{"formula": "CaMgZn", "sg": "Cmcm", "xc": "DFT-r2SCAN", "average Bader volume of Ca [Å³]": 16.6, "average Bader volume of Mg [Å³]": 14.0, "average Bader volume of Zn [Å³]": 42.9}
{"formula": "Ba₃Se₂S", "sg": "P-3m1", "xc": "r2SCAN+rVV10", "C11 [GPa]": 73.2, "C12 [GPa]": 23.1, "C13 [GPa]": 31.3, "C33 [GPa]": 64.8, "C44 [GPa]": 33.6, "C14 [GPa]": 11.8}
{"formula": "Mn₂GeSe₄", "sg": "I-4", "xc": "r2SCAN+rVV10", "theoretical smallest valence-to-conduction band separation at the same k-point [eV]": 1.38}
{"formula": "Ir₅TiMg₂Si₂", "sg": "P4/mbm", "xc": "DFT-r2SCAN", "CIELAB lightness": 77, "a* value": -2, "CIE 1976 b* coordinate": 2, "chroma C*": 3}
{"formula": "ordered MgS₀.₂₅Se₀.₂₅Te₀.₅", "sg": "Cm", "xc": "DFT-r2SCAN", "mean atomic volume [Å3/atom]": 28.8}
{"formula": "CoFeB metallic glass (atomic ratio Co:Fe:B = 62:5:33)", "xc": "DFT-r2SCAN", "remark": "a learned potential made the glass", "mass density ρm [g/cm3]": 7.920, "average coordination number": 11.845, "avg. bond length [angstrom]": 2.335, "formation energy relative to the pure elements [eV atom⁻¹]": -0.031}
{"formula": "Zn₃GeO₅", "sg": "Pca2₁", "xc": "DFT-r2SCAN", "mean atomic volume [Å3/atom]": 12.5}
{"formula": "MnCoAgCl₆", "sg": "P-31c", "xc": "r2SCAN+U", "Ag 4d PDOS at EF (states/eV/Ag atom)": 0.50, "Co 3d PDOS at EF (states/eV/Co atom)": 0.045, "Mn 3d PDOS at EF (states/eV/Mn atom)": 0.50, "Cl 3p PDOS at EF (states/eV/Cl atom)": 0.29}
{"formula": "InGaZnO4", "sg": "P2/m", "case": "F on O's site next to N on O's site, an ordered alloy", "xc": "DFT-HSE06", "metastable triple donor level (3+/2+) above Ev [eV]": 0.75, "metastable triple donor level (3+/2+) below Ec [eV]": 2.23, "metastable double donor level (2+/+) above Ev [eV]": 0.23, "metastable double donor level (2+/+) below Ec [eV]": 2.75}
{"formula": "ordered Cs₀.₅Rb₀.₅HBrCl", "sg": "C2", "xc": "vdW-DF-cx", "E_f [eV atom⁻¹]": -1.50}
{"formula": "TiTaNbN3", "sg": "P3m1", "case": "at 9 GPa", "xc": "DFT-r2SCAN", "cell parameter a [angstrom]": 3.026, "c-axis lattice parameter [angstrom]": 7.611, "mass per unit volume [g/cm3]": 10.01, "mean nearest-neighbor separation [angstrom]": 2.138, "minimum first-shell distance around N [angstrom]": 2.096, "distance from nitrogen to the furthest atom in its first coordination sphere [angstrom]": 2.220}
{"formula": "ZnN₄H₈Te", "sg": "P2₁", "xc": "r2SCAN+rVV10", "mean atomic volume [Å3/atom]": 10.3, "observed": "volume = 10.78 Å³/atom (293 K, diffraction)"}